First-principles data

DFT-r2SCAN gives Mn2Ge (P6_3/mmc) (biaxially strained by +0.5% in the (0001) plane) a lattice constant a of 4.267 Å, a lattice constant c of 5.279 Å, a density of 7.281 g/cm³, a mean distance to the nearest neighbour of 2.522 Å, a shortest distance from Ge to its first shell of neighbours of 2.464 Å and a longest distance from Ge to its first shell of neighbours of 2.795 Å.

r²SCAN+rVV10 predicts that α-Sn has a lattice constant a of 6.533 Å. Experimentally, Sn (Fd-3m) has a = 6.49 Å (grey, 293 K).

DFT-PBEsol gives FePdS2 (P-6m2) a lattice constant a of 3.055 Å, a density of 6.397 g/cm³, a mean distance to the nearest neighbour of 2.242 Å, a shortest distance from Pd to its first shell of neighbours of 2.261 Å and a longest distance from Pd to its first shell of neighbours of 2.261 Å.

DFT-PBEsol gives Pt substituting for Cr in MgCr2O4 (I41/amd) (1 in 8) a lattice constant a of 5.965 Å, a lattice constant c of 8.197 Å, a mean distance from the doped site to its 6 nearest neighbours of 2.114 Å and a change in volume per atom of 2.328 %.

DFT-r2SCAN predicts that Hf3Co2NiSi3 (P3m1) has a lattice constant a of 3.931 Å, a lattice constant c of 10.79 Å, a density of 9.155 g/cm³ and a mean distance to the nearest neighbour of 2.432 Å.

DFT-r2SCAN predicts that double perovskite Ca2MnWO6 (remark: not the ground state) has a lattice constant a of 5.434 Å, a lattice constant b of 5.653 Å and a lattice constant c of 9.461 Å. When it is measured, a = 5.462 Å (295 K, neutron powder diffraction, on the paper's own axes).

DFT-r2SCAN predicts that BaCu2Al (R-3m) (uniaxial strain ∥ [0001]: +0.75%) has a lattice constant a of 4.298 Å, a lattice constant c of 17.33 Å, a density of 5.237 g/cm³, a mean distance to the nearest neighbour of 2.673 Å, a shortest distance from Al to its first shell of neighbours of 2.500 Å and a longest distance from Al to its first shell of neighbours of 2.500 Å.

DFT-r2SCAN predicts that Fe2P-type Ni2P has a lattice constant a of 5.810 Å and a lattice constant c of 3.351 Å. When it is measured, a = 5.864 Å (Fe2P type, annealed at 850 C, XRD).